First-principles data

With r2SCAN, we obtain for Li8O(SO4)3 (Fm-3c) a D_calc of 2.31 g cm⁻³, a decomposition energy (negative if stable) of 134 meV per atom and an atomization energy per atom of 4.34 eV/atom.
Calculations on copper aluminum sulfide (CuAlS2) (C2) with PET-OMAD-S (machine-learned potential) yield a Voigt–Reuss–Hill shear modulus of 12.02 GPa, a Young's modulus E in the Hill approximation of 31.92 GPa, a VRH Poisson's ratio of 0.328, a longitudinal sound velocity vl (polycrystalline) of 3.858 km/s, a polycrystalline shear wave velocity of 1.951 km/s and a Debye temperature ΘD from the average sound velocity of 238.6 K.
Calculations on Ca2 Ga6 Ge1 Si1 (Amm2) with r²SCAN-L yield a near-Fermi-level density of states (DOS, window half-width ≈ 0.2 eV) of 0.233 states/eV per atom.
With r2SCAN, we obtain for the (110) surface plane of Ag1 Th2 (I4/mcm) (2 Th termination above Th) a workfunction of 2.98 eV.
With r²SCAN with HSE06 band edges, we obtain for a native copper interstitial (Cu_i) in delafossite LaCuO2 (remark: further charges may be stable) a zero-phonon line energy E_ZPL for capture of a hole by the defect with charge 0 of 2.70 eV, a reorganisation energy λ for hole capture by a centre of charge 0 of 0.77 eV, a vertical emission energy for radiative hole capture by the 0 state of 1.92 eV and a spectral width of the emission at T = 300 K (h⁺ capture, initial q = 0) of 0.50 eV.
Calculations on Al5 Ga6 Mg1 (C2/m) with r2SCAN yield a C46 of 3.7 GPa.
Calculations on Pt1 Ru1 Sc1 Sn1 (I-4m2) with OFR2 yield a cell volume per atom of 16.6 Å³/atom.
With HSEsol, we obtain for Cs24 Po1 Se36 Th11 (Cm) a D_calc of 5.50 g cm⁻³ and a decomposition energy (negative if stable) of 5 meV per atom.
With r2SCAN, we obtain for P2 S8 Zn3 (P-4n2) a cell volume per atom of 21.5 Å³/atom. As measured, it has a volume of 21.31 Å³/atom (diffraction).
Calculations on Al3 Ni2 Ta1 (P4/mmm) with PET-OMat-S (machine-learned potential) yield a formation energy of -0.53 eV/atom.
Calculations on F4 Mo1 O2 Rb2 (Cmc2_1) with r²SCAN shifted to the HSE06 gap yield a direct-transition absorption onset at α = 1 × 10⁴ cm⁻¹ of 5.52 eV, a calculated E_onset − Eg of 0.26 eV, a direct-transition absorption onset at α = 10 × 10⁴ cm⁻¹ of 6.04 eV, an optical absorption coefficient for vertical transitions at a wavelength of 589 nm of 0.00 per μm and a photovoltaic efficiency limit of a 0.5 μm film from direct optical transitions of 0.0 %.
With r2SCAN, we obtain for Mg1 N6 Si2 Sr4 (Fddd) (600 K) a 50% thermal conductivity accumulation frequency at 100 nm grain size of 127 cm-1 and a 90% thermal conductivity accumulation frequency at 100 nm grain size of 388 cm-1.
Calculations on the (100) surface plane of Hg1 S2 Sn1 (P-1) (3.7 Å thick) with HISS yield a near-Fermi-level density of states (DOS, window half-width ≈ 0.2 eV) of 0.151 states/eV per atom.
Calculations on Co1 Fe3 N4 (P-43m) with r2SCAN yield a cell volume per atom of 9.3 Å³/atom.
Calculations on Au1 F6 Ni1 (R-3) with r²SCAN+U yield a C11 of 64.0 GPa, a C12 of 9.5 GPa, a C13 of 37.1 GPa, a C33 of 88.8 GPa, a C44 of 43.5 GPa and a C14 of -19.5 GPa.
With r²SCAN+rVV10, we obtain for ordered CsI0.6Br0.4 (C2/m) a calculated bandgap of 4.39 eV.